First-principles data

r2SCAN meta-GGA run on thortveitite-type scandium pyrogermanate [C2/m, No. 12] finished: pressure coefficient dω/dp of the highest optical phonon = 5.4 cm-1/GPa, Grüneisen parameter of the highest-frequency mode = 0.80, γ_min for phonon modes with ω ≥ 50 cm-1 = -1.7, elastic bulk modulus = 152 GPa
r2SCAN+rVV10 run on AgC6F5 [Cmcm] finished: pressure coefficient dω/dp of the highest optical phonon = 7.9 cm-1/GPa, Grüneisen parameter of the highest-frequency mode = 0.10, γ_min for phonon modes with ω ≥ 50 cm-1 = -0.8, elastic bulk modulus = 20 GPa
r2SCAN meta-GGA run on MgAl10O16 [R3m] finished: pressure coefficient dω/dp of the highest optical phonon = 4.5 cm-1/GPa, Grüneisen parameter of the highest-frequency mode = 1.04, γ_min for phonon modes with ω ≥ 50 cm-1 = 0.13, elastic bulk modulus = 208 GPa
r2SCAN+U run on 2H-barium manganite [P63/mmc, No. 194] finished: pressure coefficient dω/dp of the highest optical phonon = 3.7 cm-1/GPa, Grüneisen parameter of the highest-frequency mode = 0.51, γ_min for phonon modes with ω ≥ 50 cm-1 = 0.18, elastic bulk modulus = 92 GPa
r2SCAN meta-GGA run on Sr2Cu2TeO6Br2 [P21/c, No. 14] finished: pressure coefficient dω/dp of the highest optical phonon = 6.4 cm-1/GPa, Grüneisen parameter of the highest-frequency mode = 0.46, γ_min for phonon modes with ω ≥ 50 cm-1 = 0.12, elastic bulk modulus = 50 GPa
r2SCAN+rVV10 run on MgCd2Se2S [Cmc21, No. 36] finished: pressure coefficient dω/dp of the highest optical phonon = 12.8 cm-1/GPa, Grüneisen parameter of the highest-frequency mode = 2.02, γ_min for phonon modes with ω ≥ 50 cm-1 = -1.0, elastic bulk modulus = 56 GPa
r2SCAN meta-GGA run on Ba2CaSi4B2O14 [I-42m, No. 121] finished: pressure coefficient dω/dp of the highest optical phonon = 5.3 cm-1/GPa, Grüneisen parameter of the highest-frequency mode = 0.44, γ_min for phonon modes with ω ≥ 50 cm-1 = -2.6, elastic bulk modulus = 93 GPa
r2SCAN meta-GGA run on TlCuPO4 [C2/c, No. 15] finished: pressure coefficient dω/dp of the highest optical phonon = 5.9 cm-1/GPa, Grüneisen parameter of the highest-frequency mode = 0.12, γ_min for phonon modes with ω ≥ 50 cm-1 = -0.26, elastic bulk modulus = 24 GPa
r2SCAN meta-GGA run on CaAuAl [Pnma] finished: pressure coefficient dω/dp of the highest optical phonon = 6.7 cm-1/GPa, Grüneisen parameter of the highest-frequency mode = 1.81, γ_min for phonon modes with ω ≥ 50 cm-1 = 1.3, elastic bulk modulus = 74 GPa
r2SCAN meta-GGA run on Mg3MoN3 [Cmcm, No. 63] finished: pressure coefficient dω/dp of the highest optical phonon = -4.6 cm-1/GPa, Grüneisen parameter of the highest-frequency mode = -0.26, elastic bulk modulus = 47 GPa
r2SCAN meta-GGA run on Zr4Ni2N [Fd-3m, No. 227] finished: pressure coefficient dω/dp of the highest optical phonon = 4.9 cm-1/GPa, Grüneisen parameter of the highest-frequency mode = 1.44, γ_min for phonon modes with ω ≥ 50 cm-1 = -5.3, elastic bulk modulus = 155 GPa
r2SCAN meta-GGA run on NbAu2 [P6/mmm, No. 191] finished: pressure coefficient dω/dp of the highest optical phonon = 2.0 cm-1/GPa, Grüneisen parameter of the highest-frequency mode = 2.28, γ_min for phonon modes with ω ≥ 50 cm-1 = 0.6, elastic bulk modulus = 196 GPa
r2SCAN+rVV10 run on 3R-molybdenum disulfide [R3m, No. 160] finished: pressure coefficient dω/dp of the highest optical phonon = 1.7 cm-1/GPa, Grüneisen parameter of the highest-frequency mode = 0.14, γ_min for phonon modes with ω ≥ 50 cm-1 = 0.14, elastic bulk modulus = 38 GPa [lab value: bulk modulus 49 GPa (3-layer polytype, powder, 300 K, synchrotron X-ray diffraction)]
r2SCAN meta-GGA run on Sc3Se2S [Immm, No. 71] finished: pressure coefficient dω/dp of the highest optical phonon = 5.2 cm-1/GPa, Grüneisen parameter of the highest-frequency mode = 1.28, γ_min for phonon modes with ω ≥ 50 cm-1 = -0.3, elastic bulk modulus = 89 GPa
r2SCAN meta-GGA run on V5Ge3 [P63/mcm] finished: pressure coefficient dω/dp of the highest optical phonon = 4.8 cm-1/GPa, Grüneisen parameter of the highest-frequency mode = 1.69, elastic bulk modulus = 121 GPa
r2SCAN meta-GGA run on Ca2HfO4 [Pbam, No. 55] finished: pressure coefficient dω/dp of the highest optical phonon = 4.0 cm-1/GPa, Grüneisen parameter of the highest-frequency mode = 0.81, γ_min for phonon modes with ω ≥ 50 cm-1 = 0.6, elastic bulk modulus = 135 GPa